Simulation summary

| Formula | Space group | Case | lab value | Method | Remark | Cell volume per atom [Å³/atom] |
|---|---|---|---|---|---|---|
| Sr6Nb2O11 | P1 | - | - | HSE | - | 15 |
| Pd8Ag5Au | C2/m | - | - | PET-OMAD-S (machine-learned potential) | - | 15 |
| monoclinic Te2SeSO8 | Cm, no. 8 | +1% (010) biaxial strain | - | PET-OMat-S (machine-learned potential) | - | 17 |
| tetragonal Ag<sub>2</sub>BaCdF<sub>2</sub>Te<sub>2</sub> | P4mm, tetragonal | - | - | r²SCAN | - | 23 |
| TaCo2Cu | Fm-3m | - | - | GGA-PBEsol | - | 12 |
| triclinic C<sub>12</sub>H<sub>8</sub>Br<sub>2</sub>CuN<sub>4</sub> | P-1, triclinic | - | volume 12.29 Å³/atom (298 K, diffraction) | LDA | doubtful | 11 |
| tetragonal B<sub>2</sub>FeIr<sub>5</sub>Sc<sub>2</sub> | P4/mbm, tetragonal | - | volume 13.30 Å³/atom (diffraction) | r²SCAN | - | 13 |
| Al6S2OSe6 | Imm2 | - | - | GGA-PBEsol | - | 23 |
| tetragonal Co<sub>4</sub>Ge<sub>2</sub>Sc | P4<sub>2</sub>/mnm, tetragonal | - | - | r²SCAN | - | 13 |
| orthorhombic Ag<sub>5</sub>Cu | Pmmm, orthorhombic | - | - | EAM (force field) | - | 16 |
| orthorhombic As<sub>3</sub>AuSiSn<sub>2</sub> | Pbam, orthorhombic | - | - | r2SCAN+rVV10 | - | 23 |
| Au4InSn2Bi | I4/mmm | - | - | r²SCAN | - | 24 |
| Hg2Ge2PAs3 | Pc | - | - | r²SCAN | - | 25 |
| tetragonal Pt<sub>2</sub>ReTa<sub>4</sub> | I4/mmm, tetragonal | - | - | GGA-PBEsol | - | 16 |
| monoclinic AuCaGeNaS<sub>4</sub> | C2, monoclinic | -4.5% (010) biaxial strain | - | r²SCAN | - | 22 |
| Bi2Sn2Te5 | P-3m1 | - | - | r2SCAN+rVV10 | - | 34 |